Calculated properties

With DFT (r2SCAN), we obtain for Ba2Rh3 (space group Cmce) a L* of 78, a CIELAB a* of 2, a colour coordinate b* of 3 and a CIELAB chroma C* of 3.
With DFT-PBEsol, we obtain for cubic BaCaSnBiO6 (space group F-43m, no. 216) (pressure: 12 GPa) an average volume per atom of 13.9 Å³ per atom.
Calculations on orthorhombic Zr3Cu4Si4 (space group Immm, no. 71) with DFT (r2SCAN) yield a computed band gap of 0.00 eV.
With DFT (r2SCAN), we obtain for La2WN4 (space group Fddd) a m*_DOS (electrons) of 0.49 m_e, a conduction band effective density of states Nc at 300 K of 8.6e+18 per cm³, a CB1–CB2 separation of 1.08 eV, an effective mass of a hole (m*h) of 1.6 m_e, a density-of-states mass md* for holes of 2.8 m_e and a valence-band effective DOS at 300 K of 1.2e+20 per cm³.
With HSE06 + SOC, we obtain for electron carriers in monoclinic Ba2GeS4 (space group P2_1/m, no. 11) a maximum S²σ/τ at 600 K of 16 ×10¹⁰ W/(m K² s) and a maximum S²σ/τ at 900 K of 24 ×10¹⁰ W/(m K² s).
Calculations on AlInP2(112) [P-4m2] [zincblende (110)] on top of AlInAs2(100) [P-4m2] [zincblende (110)], coincidence cell 4 with r2SCAN+rVV10 with dielectric-dependent hybrid r2SCAN band edges (remark: not checked against measurements) yield a valence band lineup (AlInP2 measured from AlInAs2) of -0.58 eV and a conduction band lineup (AlInP2 measured from AlInAs2) of 0.20 eV.
With PET-OMat-S (machine-learned potential), we obtain for hexagonal Au3Cu2In (space group P-6m2, no. 187) a min. optical phonon freq. at Γ (imag. as negative) of 35.57 cm^-1.
With r2SCAN+rVV10, we obtain for tetragonal Cs2PdAt2Cl4 (space group I4/mmm, no. 139) a hole effective mass mh* in the (001) plane of 1.7 m_e and a c-axis hole mass mh,c of 0.96 m_e.
Calculations on monoclinic Cu5Zn2 (space group C2/c, no. 15) with DFT (r2SCAN) yield an average volume per atom of 12.0 Å³ per atom.
Calculations on monoclinic Tl3Y2BiS6 (space group C2/m, no. 12) with r2SCAN shifted to the HSE06 gap + SOC yield a n (E ∥ b, λ = 589 nm) of 3.62, an index of refraction at 589 nm for light polarized 50° from the c-axis of 3.65 and a refractive index at 589 nm in a direction 33° from the a axis of 3.83.
Calculations on AlSb (space group P42/mnm) with MACE-MPA-0+D3(BJ) (machine-learned potential) yield an average volume per atom of 30.5 Å³ per atom. In experiments on AlSb (F-43m), the volume is 28.86 Å³/atom (diffraction).
With PET-OMat-S (machine-learned potential), we obtain for orthorhombic In4Al3Sb4As3 (space group Imm2, no. 44) an incompressibility of 47 GPa.
Calculations on hexagonal CoNb3S6 (space group P6_322, no. 182) with DFT (r2SCAN) yield a direction-averaged coefficient of linear thermal expansion (CLTE) at 300 K of 9.3 10⁻⁶/K, an average linear thermal expansion coefficient between 300 and 1000 K of 10.1 10⁻⁶/K, a direction-averaged linear thermal expansivity at 300 K from a full quasi-harmonic calculation of 9.6 10⁻⁶/K, a Gruneisen constant at 300 K of 1.08, a thermal pressure coefficient γV at 300 K of 2.2 MPa/K and a zero-point volume expansion of 0.53 % of volume.
Calculations on Sc substituting for Ta in TaSi3C4 (space group Amm2) (1 in 4) with DFT (r2SCAN) yield a length of lattice vector a of 3.162 Å, a b of 6.414 Å, a lattice parameter c of 9.019 Å, a mean dopant-site bond length (CN = 4) of 2.126 Å and a relative change in mean atomic volume of 0.526 %.
Calculations on tetragonal Ga2AlN3 (space group I-4m2, no. 119) with DFT-PBEsol yield a min. optical phonon freq. at Γ (imag. as negative) of 172.4 cm^-1, an average κL at 300 K of 115.8 W/mK, a κph(300 K) perpendicular to the c axis of 133.5 W/mK and an average κL at 300 K (isotopically pure) of 126.3 W/mK.
Calculations on orthorhombic CaInI3 (space group Cmcm, no. 63) with hybrid DFT (HSE06) yield a computed direct band gap of 3.69 eV.